The first ionization potential is 890 kJ/mol for gold (Au) and 1007 kJ/mol for mercury (Hg).